- PtSnSe4 (P2/m): r²SCAN+rVV10 mean Bader charge (Pt) 0.19 e, mean Bader charge (Sn) 1.34 e, mean Bader charge (Se) -0.38 e
- 1T-hafnium diselenide (P-3m1), applied [1-100]–[0001] shear of +3%: rVV10 theoretical band gap 0.40 eV; vs lab value: unstrained HfSe2 (CdI2 type, P-3m1): band gap = 1.13 eV (indirect, optical absorption)
- thallium(10-10)/1L WSSe (Se side down) contact: r²SCAN+rVV10 unrelaxed work of separation 0.384 J/m², spacing 3.137 Å, work function of the contact 3.647 eV, change of vacuum level on adding the sheet 0.962 eV
- perovskite sodium zinc fluoride: r2SCAN gap slope with pressure 34.7 meV/GPa, theoretical gap slope with log volume -2.73 eV, theoretical least direct gap slope with log volume -2.73 eV, hydrostatic bulk modulus 78.6 GPa; vs lab value: bulk modulus = 64.98 GPa (powder, synchrotron X-ray diffraction in a diamond anvil cell)
- crocoite (lead chromate): r2SCAN electrons per atom (filled shells, Pb 6s) 1.9, band centre from the valence band top (filled shells, Pb 6s) -5.02 eV, electrons per atom (filled shells, Pb 6p) 0.7, band centre from the valence band top (filled shells, Pb 6p) -3.56 eV, electrons per atom (filled shells, Cr 3d) 3.9, band centre from the valence band top (filled shells, Cr 3d) -3.96 eV
- PdW7Se16 (P1): r²SCAN+rVV10 formation energy -0.48 eV/atom
- Rb2Cd2PdBr8 (C2/m): r²SCAN+rVV10 hole mass (at 8° from [10−1]) 2.9 m_e, hole mass (at 6° from [101]) 5.4 m_e, hole mass (along b) 16 m_e
- β-strontium aluminate (10-10) surface (P63), terminated by 2 O over O: r2SCAN outer atoms move out from slab middle (O) -0.29 Å
- MgZnS2 (P-4m2), Eu on Zn's site: r²SCAN with HSE06 band edges emission width at 300 K (electron capture at charge +1) 0.29 eV
- Au4SnSb (P4/mmm): r²SCAN+SOC density of states within about 0.2 eV of the Fermi level 0.296 states/eV per atom
- Sr2P7Br (P21/m): r2SCAN energy above hull 7 meV/atom, cohesive energy 3.72 eV/atom, density 3.25 g/cm³
- Mg4LaGa3 (P4/mmm): PBEsol formation energy -0.33 eV/atom